First-principles data

According to r²SCAN+rVV10, Fr2NaHoBr6 (Fm-3m) (remark: 4f levels left out) has a hull distance of 0.0 meV/atom, a ρ of 5.22 g/cc and a heat of formation with spin-orbit effects included of -2.084 eV/atom.
At the r2SCAN meta-GGA level, Ba6Au5P (Immm) shows a reflectance dip wavelength of 410 nm and a dip reflectance of 21 %.
At the r²SCAN with HSE06 band edges level, interstitial Zn in hexagonal ZnTiO3 (remark: further charges may be stable) shows an emission linewidth at room temperature for hole capture by the 0 charge state of 0.43 eV.
According to TM, CuO (P4_2/mmc) (uniaxial strain ∥ [100]: -2.4%) has a volume of 10.7 Å³/atom. When unstrained CuO (C2/c) is measured, the volume is 10.13 Å³/atom (diffraction).
At the r²SCAN+rVV10 level, P63/mmc Ti(0001) on Cc Ga2Se3(010) (remark: this method failed a lab check: work of separation) shows a work of separation (WoS) of 2.64 J/m^2.
According to r2SCAN meta-GGA, Ba2PdZnAl6 (R-3m) has a N(EF) of 0.29 per eV per atom.
At the HSEsol level, CsGdCdSe3 (Cmcm) shows a unit cell dimension a of 4.268 Å, a length of lattice vector b of 15.836 Å and a cell parameter along the c axis of 11.113 Å. In the lab, CsGdCdSe3 (Cmcm) shows a = 4.278, b = 15.832, c = 11.155 Å (153 K, diffraction, on the paper's own axes).
According to r2SCAN meta-GGA, CuScSeS (C2/m) has a ΔEf of -1.40 eV/atom.
According to r2SCAN meta-GGA, CdSeO3 (Pnma) has a highest longitudinal-optic (LO) polar mode frequency of 797 cm^-1.
At the r2SCAN meta-GGA level, LiLaCe2N4 (Cmcm) shows a hull distance of 0.0 meV/atom, a cohesive energy of 5.54 eV/atom and a ρ of 6.72 g/cc.
At the the study of doping limits (r²SCAN, against HSE06's band edges) level, Mg2PdO4 (Cm) shows an E_pin(p-type) − E_VBM of 0.75 eV, an n-type dopability limit below the conduction-band minimum (CBM) of 0.53 eV and a lower of the two doping limits, each measured into the gap from its band edge of 0.53 eV.
According to r2SCAN meta-GGA, ZnWO4 (P2/c) has a highest longitudinal-optic (LO) polar mode frequency of 897 cm^-1.